Task: estimate the r2SCAN result for Ca$_2$MgPt$_3$Ge$_4$ (P$\bar{4}$m2, tetragonal).
Answer: plasma energy ħω_p 5.05 eV, rms electron group velocity at E$_F$ 6.46 ×10⁵ m/s, resistivity–mean free path product (ρλ) 13.1 ×10⁻¹⁶ Ω m², lowest free-carrier plasma energy 4.33 eV, largest principal plasma frequency 5.37 eV and ρ × λ (best axis) 11.6 ×10⁻¹⁶ Ω m²

Experiment gives Cs2BaI4 (phase not stated) a density of 4.5 g/cm³ (Eu-doped).
Q: What does r2SCAN+rVV10 give for Cs$_2$BaI$_4$ (C2/m, monoclinic)?
A: The energy above the hull (EAH) is 49 meV per atom, the energy of cohesion is 3.26 eV/atom, the mass per unit volume is 4.28 g/cm3 and the ΔH$_f$ (incl. SOC) is -1.875 eV/atom.

Task: estimate the r2SCAN+rVV10 with HSE06 band edges result for a Te-on-Mo antisite defect ($\mathrm{Te_{Mo}}$) in 3R-MoTe$_2$ (R3m, rhombohedral) (defect formation energy minimized over growth conditions) (remark: further charges may be stable).
Answer: E$_{form}$ at the VBM (q = +2) 3.16 eV, E$_{form}$ at the VBM (q = 0) 2.88 eV, E$_{form}$ at the VBM (q = -1) 3.45 eV, E$_{form}$ at the VBM (q = -2) 4.53 eV, E$_{form}$ at the VBM (q = -3) 5.92 eV and E$_{form}$ at the VBM (q = -4) 7.91 eV

Task: estimate the PBEsol result for a neutral F vacancy ($\mathrm{Vac_{F}}$) in VOF (P4$_1$2$_1$2, tetragonal) (24-site supercell).
Answer: density of states within about 0.4 eV of the Fermi energy 0.654 states/eV per atom, degree of spin polarisation around E$_F$ 98.13 %, net spin magnetisation per cell 17 Bohr magnetons and largest local magnetic moment (spin contribution) 1.680 Bohr magnetons

Task: estimate the r2SCAN+rVV10 result for In2HfI2Br4 (C2/m).
Answer: ΔE(VB1–VB2) 0.25 eV

Task: estimate the r2SCAN result for LaCuZnAs$_2$ (P3m1, trigonal).
Answer: m$_e$* (∥ ab) 0.44 m_0 and conduction-band effective mass along c 0.26 m_0

Q: What does r2SCAN give for a neutral As vacancy ($\mathrm{V_{As}}$) (site 2 of 4) in Ga$_2$AlAs$_3$ (R3, rhombohedral) (48-site supercell)?
A: The average nearest-neighbor outward relaxation at the defect site is -0.236 angstrom and the displacement d$_{max}$ of the most displaced host atom is 0.528 angstrom.

Task: estimate the r2SCAN result for Ca$_3$MgU$_2$N$_6$ (C2/m, monoclinic).
Answer: Bader volume averaged over Ca sites 12.1 Å3, Bader volume averaged over Mg sites 5.5 Å3, Bader volume averaged over U sites 16.2 Å3 and Bader volume averaged over N sites 16.2 Å3

Task: estimate the r2SCAN result for Zr$_2$TiAgO (P4/mmm, tetragonal).
Answer: formation energy from the elements -1.1 eV/atom

Q: What does r2SCAN give for Mn$_5$C$_2$ (C2/c, monoclinic)?
A: The unscreened Drude plasma frequency ħω_p is 2.04 eV, the minimum principal-axis bare plasma energy ħω_p,min is 1.68 eV, the lowest-energy plasmon is 22.09 eV, the solar-weighted absorptance of an optically thick sample is 45 %, the VLT (10 nm film) is 22 % and the energy width ΔE of the hyperbolic window is 0.00 eV.

Experiment gives unstrained HfN (Fm-3m) a volume of 11.53 Å³/atom (diffraction).
Q: What does HISS+SOC give for rock-salt HfN (Fm$\bar{3}$m, cubic) (under uniaxial strain of -2.4% in the [111] direction)?
A: The cell volume per atom is 11 Å^3/atom.

Q: What does r2SCAN+U give for La2NiInO6 (P63/mcm)?
A: The formation energy from the elements is -2.4 eV/atom.

Q: What does r2SCAN give for HfVAl (Amm2)?
A: The D(E$_F$) is 0.73 per eV per atom.

Q: What does r2SCAN give for tin-119 Mössbauer spectra of Ba$_3$Co$_2$Sn$_7$ (Cmmm, orthorhombic)?
A: The average Mössbauer isomer shift (IS) referenced to CaSnO$_3$ or SnO$_2$ is 2.26 mm/s.

Q: What does PBEsol give for YGaSnSi (P4/mmm, tetragonal)?
A: The K$_0$ is 74 GPa.

Q: What does r2SCAN give for Zr$_4$CuInN$_2$ (P$\bar{6}$m2, hexagonal)?
A: The cell volume per atom is 16 Å^3/atom.

Q: What does HSE06+SOC give for n-type conduction in Y$_2$CrN$_4$ (P2$_1$/m, monoclinic)?
A: The peak thermoelectric power factor per relaxation time at 300 K is 8.2 ×10¹⁰ W/(m K² s), the peak thermoelectric power factor per relaxation time at 600 K is 19 ×10¹⁰ W/(m K² s) and the peak thermoelectric power factor per relaxation time at 900 K is 29 ×10¹⁰ W/(m K² s).

Task: estimate the r2SCAN+rVV10 result for LaYGeCl$_2$ (P3m1, trigonal).
Answer: energy above the hull (EAH) 49 meV per atom, energy of cohesion 5.02 eV/atom and mass per unit volume 4.40 g/cm3

Task: estimate the r2SCAN result for Nb2Rh2Pd (C2/m).
Answer: Nb-4d N(E$_F$) per eV per Nb atom 1.10, Rh-4d N(E$_F$) per eV per Rh atom 0.50 and Pd-4d N(E$_F$) per eV per Pd atom 0.39

Q: What does LDA give for Fe$_6$GaSi (R$\bar{3}$m, rhombohedral) (remark: doubtful: the result may owe much to the strain of another method's geometry)?
A: The density of states within about 0.2 eV of the Fermi energy is 0.811 states/eV per atom and the degree of spin polarisation around E$_F$ is -32.10 %.

Task: estimate the HSE06+SOC result for p-type conduction in Ca$_3$B$_2$S$_6$ (C2/c, monoclinic).
Answer: peak thermoelectric power factor per relaxation time at 600 K 28 ×10¹⁰ W/(m K² s) and peak thermoelectric power factor per relaxation time at 900 K 38 ×10¹⁰ W/(m K² s)

Q: What does HSE06+SOC give for p-type conduction in Cu$_3$ScS$_3$ (R$\bar{3}$, rhombohedral)?
A: The peak thermoelectric power factor per relaxation time at 300 K is 18 ×10¹⁰ W/(m K² s), the peak thermoelectric power factor per relaxation time at 600 K is 43 ×10¹⁰ W/(m K² s) and the peak thermoelectric power factor per relaxation time at 900 K is 67 ×10¹⁰ W/(m K² s).

Q: What does r2SCAN give for an O–O defect pair ($\mathrm{O_{N}}$–$\mathrm{O_{N}}$) in AlN?
A: The metastable trap level E$_t$ − E$_v$ (2+/+) is 3.76 eV, the metastable trap level E$_t$ − E$_v$ (+/0) is 3.71 eV, the metastable trap level E$_t$ − E$_v$ (0/−) is 4.85 eV and the metastable trap level E$_t$ − E$_v$ (−/2−) is 4.95 eV.

Task: estimate the r2SCAN result for a Ge–O defect pair ($\mathrm{Ge_{Y}}$–$\mathrm{O_{i}}$) in cubic Y$_2$O$_3$ (remark: Ge_Y–O_i(-1) is lower with its parts further apart).
Answer: binding energy E$_b$ (> 0 is attractive) for $\mathrm{Ge_{Y}}$[+] + $\mathrm{O_{i}}$[2−] -> ($\mathrm{Ge_{Y}}$-$\mathrm{O_{i}}$)[−] 0.35 eV

Task: estimate the r2SCAN+rVV10 with HSE06 band edges result for cubic C (100) on orthorhombic BiGaO$_3$ (100).
Answer: barrier height for holes going from the film to the substrate 1.57 eV and barrier height for electrons going from the substrate to the film 3.93 eV

Task: estimate the r2SCAN result for pyrite-type PtAs$_2$.
Answer: electron effective mass m* 0.13 m_0

Task: estimate the revPBE+D3 result for ilmenite-type CoTiO$_3$ (remark: D3 may have made this false; the highest of several in any direction).
Answer: ν$_{LO}$(Γ) 678 cm⁻¹

Task: estimate the r2SCAN+U result for BaZnCo2F8 (P-1).
Answer: EFG V$_{zz}$ (Ba) 17.2 ×10²¹ V/m², (V$_{xx}$ − V$_{yy}$)/V$_{zz}$ at the Ba site 0.80, magnitude of the Ba quadrupole coupling constant 98.1 MHz, highest zero-field quadrupole resonance frequency of the Ba nuclei 54.0 MHz, EFG V$_{zz}$ (Zn) 3.79 ×10²¹ V/m² and (V$_{xx}$ − V$_{yy}$)/V$_{zz}$ at the Zn site 0.86

Task: estimate the r2SCAN result for Ti$_4$Nb$_4$Pt (Fmmm, orthorhombic).
Answer: magnetic moment per atom 0.0 μB/atom

Q: What does r2SCAN give for YHfCo$_4$ (F$\bar{4}$3m, cubic)?
A: The plasma energy ħω_p is 3.47 eV, the rms electron group velocity at E$_F$ is 2.90 ×10⁵ m/s, the resistivity–mean free path product (ρλ) is 13.7 ×10⁻¹⁶ Ω m² and the transport spin polarization P$_t$ is 41 %.

Task: estimate the HSE06+SOC result for p-type conduction in BaHfOS$_2$ (P4/mmm, tetragonal).
Answer: thermopower at 300 K for a doping level of 1e+18 cm⁻³ 458 μV K⁻¹ and thermopower at 300 K for a doping level of 1e+21 cm⁻³ 73 μV K⁻¹

Task: estimate the r2SCAN result for Y$_8$GeAs$_3$Se$_4$ (R$\bar{3}$m, rhombohedral).
Answer: magnitude of the As quadrupole coupling constant 10.1 MHz and highest zero-field quadrupole resonance frequency of the As nuclei 5.31 MHz